Computed values

With r2SCAN meta-GGA, we obtain for La3Mg2Au3Al (Amm2) an interband ε2 (3 eV) of 8.6 and an interband ε2 (5 eV) of 6.7.
Calculations on triclinic C15H11CrNO3 (P-1) with r2SCAN+rVV10 yield a calculated band gap of 3.02 eV.
Calculations on cubic Ta (Im-3m) with Ziman's formula (on r2SCAN's electron-phonon coupling, with PBEsol's spin-orbit correction) yield a rise of the phonon-limited resistivity with temperature at 300 K in r2SCAN, with any correction for spin-orbit coupling of 0.349 % per K.
Calculations on a film of NdMg2 (100) [Fd-3m] on AlP (100) [F-43m] with r2SCAN+rVV10 with HSE06 band edges (remark: this method failed a lab check: a barrier's change between two metals on one substrate; 4f levels left out) yield an electron barrier of 0.47 eV and a hole barrier of 1.79 eV.
With HSE06+D3(BJ), we obtain for rhombohedral WS2 (P = 6 GPa) a calculated smallest direct gap of 2.537 eV. When WS2 (3R, R3m) at ambient pressure is measured, the smallest direct gap is 2.06 eV (77 K, A exciton transition energy, exciton binding not added).
Calculations on tetragonal Cu1 Ti2 Zn5 (I4/mmm) with r2SCAN meta-GGA yield a wavelength (dip in reflectance) of 660 nm and a reflectance (dip in reflectance) of 50 %.
With r2SCAN+D3(BJ), we obtain for InSbS3 (C2/m) (-1% biaxial strain in the (100) plane) an energy relative to the unstrained cell of 1.704 meV/atom and a mean in-plane stress, positive in tension of -1.114 GPa.
With r2SCAN meta-GGA, we obtain for monoclinic C3 Ga3 Nb2 Zr4 (C2/c) an elastic constant (C11) of 284 GPa, an elastic constant (C12) of 79.2 GPa, an elastic constant (C13) of 101 GPa, an elastic constant (C22) of 282 GPa, an elastic constant (C23) of 101 GPa and an elastic constant (C33) of 257 GPa.
With HSE06 hybrid DFT, we obtain for B-Ta2O5 a lattice constant a of 12.82 Å, a lattice constant b of 4.875 Å, a lattice constant c of 5.536 Å, a density of 8.724 g/cm³, a mean distance to the nearest neighbour of 1.890 Å and a β of the conventional cell of 103.5 °. When Ta2O5 (C2/c) is measured, a = 12.785, b = 4.854, c = 5.528 Å (X-ray powder diffraction, on the paper's own axes). When Ta2O5 (phase not stated) is measured, the density is 8.2 g/cm³ (given as specific gravity).
With r2SCAN meta-GGA, we obtain for rhombohedral K1 S2 Tm1 (R-3m) a quadrupole coupling size (S) of 0.263 MHz and a highest NQR line (S) of 0.131 MHz.
Calculations on monoclinic S2 Sb6 Se2 Te5 (C2/m) with rVV10 yield a lowest optical phonon at the zone centre (negative if imaginary) of -27.74 cm⁻¹.
With r2SCAN+rVV10 shifted to the HSE06 gap, we obtain for monoclinic C14H16N2 (P2_1/c) a refractive index at long wavelengths of 1.81, an electronic permittivity of 3.29, a refractive index at 589 nm of 1.87, a birefringence at long wavelengths of 0.340, a birefringence at 589 nm of 0.394 and a Abbe number of 18.